Values from experiment

Measurements on K2CuCl4(H2O)2 (P42/mnm, Z = 2, neutron diffraction) yield a unit-cell volume of 444 Å³.

By experiment, one obtains for AgCSN (Pnnm, Z = 4, diffraction) a unit-cell volume of 323 Å³.

By experiment, one obtains for SrCaSi (Pnma, Z = 4, single crystal, single-crystal X-ray diffraction) a unit-cell volume of 368 Å³.

Measurements on K2PtCl6 (K2PtCl6 type, Fm-3m, Z = 4, X-ray diffraction) yield a unit-cell volume of 910 Å³.

By experiment, one obtains for CdGa2S4 (defect chalcopyrite, I-4, Z = 2, powder, 300 K, X-ray diffraction) a unit-cell volume of 311 Å³.

Measurements on LaHg2 (P-3m1, 3 atoms per cell, diffraction) yield a unit-cell volume of 78 Å³.

By experiment, one obtains for C5H3N2O2 (P21/c, Z = 4, 295 K, diffraction) a unit-cell volume of 526 Å³.

Measurements on CdIn2O4 (spinel, Fd-3m, Z = 8, powder) yield a unit-cell volume of 770 Å³.

By experiment, one obtains for ThRh3 (Pm-3m, Z = 1, diffraction) a unit-cell volume of 71 Å³.

Measurements on YVO4 (I41/amd, Z = 4, X-ray powder diffraction) yield a unit-cell volume of 319 Å³.

By experiment, one obtains for Al2Co3Si3O12 (Ia-3d, 160 atoms per cell, diffraction) a unit-cell volume of 1500 Å³.

Measurements on BP (zinc blende, F-43m, Z = 4, powder, X-ray diffraction) yield a unit-cell volume of 93 Å³.

Measurements on BiSeClO3 (Pna21, 24 atoms per cell, diffraction) yield a unit-cell volume of 438 Å³.

By experiment, one obtains for Sc2TeO6 (hexagonal, P321, 27 atoms per cell) a unit-cell volume of 318 Å³.

Measurements on Zr2Ni2In (P42/mnm, 20 atoms per cell, single crystal, single-crystal X-ray diffraction) yield a unit-cell volume of 339 Å³.

By experiment, one obtains for Rh2S3 (Pbcn, Z = 4, diffraction) a unit-cell volume of 311 Å³.